Computed values

| Formula | Space group | System | expt. | Method | Remark | Result |
|---|---|---|---|---|---|---|
| C5H5ClIP | No. 11 | - | - | LDA | - | theoretical lowest direct bandgap 2.937 eV |
| As2Se3 | C2/m | +1.5% uniaxial strain along [100] | unstrained As2Se3 (phase not stated): smallest direct gap 2.0 eV (single crystal, 300 K, optical absorption) | HISS | - | theoretical lowest direct bandgap 1.370 eV |
| BaSr3Zr4O12 | P-42m | - | - | HSE06 | - | theoretical lowest direct bandgap 5.153 eV |
| BaPbZr2O6 | No. 38 | - | - | PBEsol0 | - | theoretical lowest direct bandgap 5.378 eV |
| C20H10N4O2 | No. 2 | 1 GPa | - | M08-SO | - | theoretical lowest direct bandgap 4.107 eV |
| Mg2Hg4Se5Te | No. 156 | - | - | HISS | - | theoretical lowest direct bandgap 0.386 eV; hole effective mass (harmonic mean over directions) 0.226 mₑ |
| CsHgGaF6 | No. 149 | - | - | HSE06 | - | theoretical lowest direct bandgap 5.181 eV |
| Ga2SeS | No. 31 | - | - | GW (G0W0 from r2SCAN) | - | theoretical lowest direct bandgap 2.560 eV |
| ScTiNO2 | No. 24 | - | - | HSE06 | - | theoretical lowest direct bandgap 2.950 eV |
| AlB2N3 | No. 156 | [11-20] axis strained uniaxially by -0.5% | - | HSE06 | - | theoretical lowest direct bandgap 5.677 eV |
| C5H5Cl3Ti | No. 11 | 1.5 GPa | - | DD-RSH-CAM | - | theoretical lowest direct bandgap 5.381 eV |
| TlInF3 | No. 12 | - | - | HISS | - | theoretical lowest direct bandgap 4.180 eV |
| W3MoS4O4 | No. 6 | [100] axis strained uniaxially by -3% | - | HISS | - | theoretical lowest direct bandgap 2.194 eV |
| In2GaP3 | No. 119 | 8 GPa | - | r2SCANh | - | theoretical lowest direct bandgap 2.208 eV |
| Ga3AlP2As2 | No. 160 | (11-20) plane strained biaxially by +3%, remaining dimensions unchanged | - | DD-r2SCANH | - | theoretical lowest direct bandgap 1.566 eV |
| Ba3Se2Te | No. 164 | - | - | PBEsol | - | theoretical lowest direct bandgap 1.820 eV |
| CsRbK2Cd4As4 | No. 12 | [001] axis strained uniaxially by -1.2% | - | r2SCAN | - | theoretical lowest direct bandgap 0.166 eV |
| Cs2ScAgCl6 | No. 225 | - | - | DD-r2SCANH | - | theoretical lowest direct bandgap 6.541 eV |
| SnGeSi4 | No. 156 | uniaxial ε_[0001] = +1.6%, ε_⊥ = 0 | - | HSE06 | doubtful | theoretical lowest direct bandgap 0.519 eV |
| SnGe2Si7 | No. 160 | - | - | r2SCAN+rVV10 | doubtful: the gap is so narrow that the bands may be crossed or inverted | theoretical lowest direct bandgap 0.548 eV |
| Al2AsSb | No. 25 | - | - | HSE06 | - | theoretical lowest direct bandgap 1.244 eV |
| Cs2Li4Br5Cl | No. 121 | - | - | CAM-B3LYP | - | theoretical lowest direct bandgap 8.868 eV |
| (110) NaAgC2 surface | No. 123 | slab thickness = 7.9 Å | - | PBEsol+D3(BJ) | - | theoretical lowest direct bandgap 2.143 eV |
| beta-cristobalite-type GeO2 | I-42d | +1% biaxial strain in the (001) plane | unstrained GeO2 (rutile, P42/mnm): band gap 4.68 eV (10 K, optical absorption) | HSE06 | - | theoretical lowest direct bandgap 5.983 eV |
| MgCa2S3 | No. 71 | - | - | DD-RSH-CAM | - | theoretical lowest direct bandgap 4.953 eV |
| Sc2InGaN4 | Amm2 | -2.4% uniaxial strain along [100] | - | PBE0 | - | theoretical lowest direct bandgap 3.748 eV |
| Cs2AgPBr6 | No. 225 | - | - | AM05 | - | theoretical lowest direct bandgap 1.516 eV |
| Cs2KRbCa4Sb4 | I4mm | -1% uniaxial strain along [100] | - | r2SCANh | - | theoretical lowest direct bandgap 2.429 eV |
| X2-Sc2SiO5 | No. 15 | +0.75% biaxial strain parallel to (001) | - | DD-r2SCANH | - | theoretical lowest direct bandgap 7.501 eV |
| MgZn2Se3 | I-4m2 | - | - | optPBE-vdW | - | theoretical lowest direct bandgap 1.500 eV |
| Cu2HgSnS4 | No. 121 | [110] axis strained uniaxially by +1% | unstrained Cu2HgSnS4 (I-42m): band gap 0.83 eV (powder, UV/Vis/NIR diffuse reflectance) | HSE06 | - | theoretical lowest direct bandgap 0.700 eV |
| SiSb2S4 | R-3m | - | - | HSE06 | - | theoretical lowest direct bandgap 0.631 eV |